DFT results

| compound | symmetry | case | method | result | lab value |
|---|---|---|---|---|---|
| Ni₂Al₃ | #139 | - | PBEsol+DMFT | γ 2.925 mJ/(mol K²) | - |
| ordered NiTe₀.₅Se₀.₅ | #160 | - | r2SCAN meta-GGA | distance to the convex hull 99 meV atom⁻¹; atomization energy per atom 3.70 eV/atom; electronic DOS g(EF) 0.62 per eV per atom; Sommerfeld constant without mass enhancement 2.92 mJ/(mol K²); density ρ 6.67 g cm⁻³; formation energy with SOC -0.170 eV/atom | - |
| Ti₂TaGe | #123 | (110) surface, 4.7 Å film | PBEsol+DMFT | γ 22.460 mJ/(mol K²) | - |
| BiSc₄Se₃ | #47 | - | r2SCAN meta-GGA | distance to the convex hull 71 meV atom⁻¹; atomization energy per atom 4.77 eV/atom; electronic DOS g(EF) 0.60 per eV per atom; Sommerfeld constant without mass enhancement 11.28 mJ/(mol K²); density ρ 5.88 g cm⁻³; formation energy with SOC -1.512 eV/atom | - |
| BaSiO₃ | #15 | - | r2SCAN meta-GGA | phonon contribution to the entropy (T = 50 K) 9.5 J/(mol K); phonon contribution to the entropy (T = 100 K) 31.5 J/(mol K); phonon contribution to the entropy (T = 200 K) 71.5 J/(mol K); phonon contribution to the entropy (T = 298 K) 103.5 J/(mol K); phonon contribution to the entropy (T = 600 K) 174.0 J/(mol K); phonon contribution to the entropy (T = 1000 K) 233.0 J/(mol K) | BaSiO3 (P212121): standard entropy 109.6 J/(mol K) (298 K, tabulated standard value) |
| MgZr₂N | #166 | - | r2SCAN meta-GGA | phonon contribution to the entropy (T = 50 K) 5.6 J/(mol K); phonon contribution to the entropy (T = 100 K) 26.0 J/(mol K); phonon contribution to the entropy (T = 200 K) 68.8 J/(mol K); phonon contribution to the entropy (T = 298 K) 101.2 J/(mol K); phonon contribution to the entropy (T = 600 K) 166.0 J/(mol K); phonon contribution to the entropy (T = 1000 K) 215.6 J/(mol K) | - |
| NbV₂Sb | #63 | - | PBEsol+DMFT | γ 10.128 mJ/(mol K²) | - |
| Ag₃Ga | #221 | - | GGA-PBEsol | lowest Γ-point phonon frequency excluding acoustic modes (imaginary reported as negative) 92.18 cm⁻¹; isotropically averaged linear thermal expansion coefficient (TEC) at 300 K 20.87 ×10⁻⁶ K⁻¹; Gruneisen gamma at 300 K 2.782; constant-pressure heat capacity at 300 K 103.48 J/(mol K); entropy (298.15 K) 176.84 J/(mol K) | - |
| Al₂VO₅ | #63 | - | a learned potential, harmonic, at constant volume, without any electrons' part, on a structure that the potential relaxed and DFT didn't | MLIP harmonic CV(298 K) 132.8 J/(mol K) | - |
| CeCdSn₂ | #123 | - | r2SCAN meta-GGA | distance to the convex hull 0.0 meV atom⁻¹; atomization energy per atom 3.42 eV/atom; electronic DOS g(EF) 0.65 per eV per atom; Sommerfeld constant without mass enhancement 6.16 mJ/(mol K²); density ρ 7.88 g cm⁻³; formation energy with SOC -0.526 eV/atom | - |
| Sc₂PdAg | #225 | - | PBEsol+DMFT | γ 7.356 mJ/(mol K²) | - |
| Ba₆TeSe₃S₂ | #12 | - | r2SCAN+rVV10 | Cv (T = 50 K) 154 J/(mol K); Cv (T = 100 K) 245 J/(mol K); Cv (T = 200 K) 283 J/(mol K); Cv (T = 298 K) 292 J/(mol K); Cv (T = 600 K) 298 J/(mol K); Cv (T = 1000 K) 299 J/(mol K) | - |